{"formula": "layered perovskite Sr2VO4", "case": "double counting: following, kelvin: 600", "experiment": "Sr2VO4 (I4/mmm): band gap 0.2 eV (film, optical conductivity)", "xc": "PBEsol+DMFT at 600 K, paramagnetic", "DMFT bandgap E_g in the PM phase [eV]": 0.0, "DMFT quasiparticle mass enhancement m*/m_b": 2.6, "γ_DMFT per f.u. [mJ/(mol K²)]": 33.8, "maximum persistent local magnetic moment along one axis in the paramagnetic state (DMFT) [μB]": 0.8, "highest DMFT-calculated instantaneous local moment along the quantization axis [μB]": 1.56}
{"formula": "TlY2Te6", "sg": "I4/mmm", "case": "wavelength: 633, thickness: 10", "xc": "r2SCAN, for the best-conducting or the mean polarisation", "first plasmon energy E_p (best-conducting or mean polarisation) [eV]": 15.61}
{"formula": "PdPtGe", "sg": "I-4m2", "xc": "PET-OMat-S (machine-learned potential)", "lowest zone-center optical phonon frequency (negative if imaginary) [cm^-1]": 113.5}
{"formula": "epsilon-MoO3", "case": "2D form, 1-layer", "xc": "vdW-DF-cx", "cleaving energy [J m-2]": 0.4}
{"formula": "BaGaH5", "sg": "F-43m", "xc": "r2SCAN", "cell volume per atom [A^3/atom]": 12}
{"formula": "hawleyite (CdS)", "case": "-1% isotropic strain within the (111) plane", "experiment": "unstrained CdS (P63mc): Young's modulus 45 GPa, Poisson's ratio 0.38; unstrained CdS (hexagonal, P63mc): shear modulus 15 GPa (293 K, polycrystal average from single-crystal data)", "xc": "PBEsol", "modulus of rigidity (Hill average) [GPa]": 17.04, "Young's modulus E in the Hill approximation [GPa]": 46.96, "energy difference ΔE with respect to the unstrained lattice [meV/atom]": 1.567, "mean in-plane normal stress in the tension-positive convention [GPa]": -0.970, "Poisson's ratio ν_H in the Hill approximation": 0.378}
{"formula": "PtGeTe", "sg": "Pca21", "xc": "r2SCAN", "net magnetization [μB/atom]": 0.0}
{"formula": "AlIn3P4", "sg": "P-43m", "xc": "PET-OMAD-S (machine-learned potential)", "compression modulus [GPa]": 69}